{"compound": "CsCl-type RhIn", "method": "DFT-PBEsol", "volume [Å³ per atom]": 16.2, "experiment": "volume 16.32 Å³/atom (diffraction)"}
{"compound": "RuO2", "space_group": "P42/mnm", "method": "PET-OMAD-S (machine-learned potential)", "volume [Å³ per atom]": 10.3, "experiment": "volume 10.45 Å³/atom (diffraction)"}
{"compound": "YHfO2N", "space_group": "R3m", "method": "r2SCAN+rVV10", "volume [Å³ per atom]": 13.8}
{"compound": "KNiSnO4", "space_group": "C2, monoclinic", "method": "r2SCAN+U", "volume [Å³ per atom]": 14.4}
{"compound": "PbS", "space_group": "P63mc, hexagonal", "method": "vdW-DF2", "volume [Å³ per atom]": 30.7, "experiment": "PbS (Fm-3m): volume 26.15 Å³/atom (diffraction)"}
{"compound": "Rb2HgPdCl6", "space_group": "I4/mmm", "method": "r2SCAN+rVV10", "volume [Å³ per atom]": 27.8}
{"compound": "Pd2PbBi", "space_group": "P-6m2", "method": "DFT-r2SCAN", "volume [Å³ per atom]": 22.3}
{"compound": "rock-salt HfC", "space_group": "Fm-3m, cubic", "system": "at a pressure of 4 GPa", "method": "DFT-r2SCAN", "volume [Å³ per atom]": 12.3}
{"compound": "zinc-blende HgS", "system": "at a pressure of 1 GPa", "method": "Stillinger-Weber (force field)", "volume [Å³ per atom]": 24.8, "experiment": "HgS (F-43m) at ambient pressure: volume 25.05 Å³/atom (diffraction)"}
{"compound": "tetragonal LaC2", "space_group": "I4/mmm", "system": "+2.4% biaxial strain in the (001) plane", "method": "DFT (LDA)", "volume [Å³ per atom]": 16.8, "experiment": "unstrained LaC2 (I4/mmm): volume 16.95 Å³/atom (diffraction)"}
{"compound": "zinc-blende SiGe", "space_group": "F-43m, cubic", "method": "DFT-PBE", "volume [Å³ per atom]": 21.9}
{"compound": "CaNi5", "space_group": "P6/mmm", "method": "DFT-r2SCAN", "volume [Å³ per atom]": 13.4}
{"compound": "Rb2GaBiH2", "space_group": "Imm2, orthorhombic", "method": "r2SCAN+rVV10", "volume [Å³ per atom]": 25.9}
{"compound": "TaMoOs4Ga2", "space_group": "P4/mmm, tetragonal", "method": "DFT-PBE", "volume [Å³ per atom]": 15.0}
{"compound": "cubic BAs", "space_group": "F-43m", "system": "+4.5% uniaxial strain along [111]", "method": "GFN1-xTB (tight binding)", "volume [Å³ per atom]": 13.5, "experiment": "unstrained BAs (F-43m): volume 13.63 Å³/atom (diffraction)"}
{"compound": "TiSiC2", "space_group": "R3m, rhombohedral", "system": "+1% (0001) biaxial strain", "method": "WC", "volume [Å³ per atom]": 11.8}